When SbClO (P21/c, 36 atoms per cell, diffraction) is measured, the unit cell volume is 815.8 Å³, or 22.66 Å³ per atom.
Researchers measured PtBi2 (cubic beta phase, Pa-3, 12 atoms per cell, single crystal, X-ray diffraction) and found that its unit cell volume is 300.2 Å³, or 25.02 Å³ per atom.
When ZrSiO4 (I41/a, 24 atoms per cell) is measured, the unit cell volume is 235.8 Å³, or 9.83 Å³ per atom.
When K3As (Na3As type, P63/mmc, 8 atoms per cell) is measured, the unit cell volume is 296 Å³, or 36.99 Å³ per atom.
Researchers measured SnI4O12 (P-1, 17 atoms per cell, 296 K, diffraction) and found that its unit cell volume is 266.1 Å³, or 15.65 Å³ per atom.
When SiBiTe3 (R-3, hexagonal axes, 30 atoms per cell, powder X-ray diffraction) is measured, the unit cell volume is 976.9 Å³, or 32.56 Å³ per atom.
Researchers measured Y3Fe5O12 (garnet, Ia-3d, Z = 8) and found that its unit cell volume is 1893 Å³, or 11.83 Å³ per atom.
Researchers measured RbGa2Au3 (Pnma, 24 atoms per cell, 293 K, diffraction) and found that its unit cell volume is 523.8 Å³, or 21.82 Å³ per atom.
When LaCu5 (D2d, P6/mmm, 6 atoms per cell) is measured, the unit cell volume is 95.73 Å³, or 15.95 Å³ per atom.
When Ni3Pb2S2 (R-3m, hexagonal axes, 21 atoms per cell, diffraction) is measured, the unit cell volume is 367.8 Å³, or 17.51 Å³ per atom.
Researchers measured NiMgBi (C1, F-43m, Z = 4) and found that its unit cell volume is 232.6 Å³, or 19.38 Å³ per atom.
Researchers measured Pb5(VO4)3Cl (apatite, P63/m, Z = 2) and found that its unit cell volume is 678.3 Å³, or 16.15 Å³ per atom.
When ZrRu2 (P63/mmc, 12 atoms per cell, diffraction) is measured, the unit cell volume is 194.8 Å³, or 16.23 Å³ per atom.
When Ta5Si3 (I4/mcm, 32 atoms per cell, diffraction) is measured, the unit cell volume is 493.9 Å³, or 15.44 Å³ per atom.
When NiH6C5N2O6 (P-1, 40 atoms per cell, 100 K, diffraction) is measured, the unit cell volume is 379.5 Å³, or 9.49 Å³ per atom.
When Sr2FeClO3 (P4/nmm, 14 atoms per cell, diffraction) is measured, the unit cell volume is 220.1 Å³, or 15.72 Å³ per atom.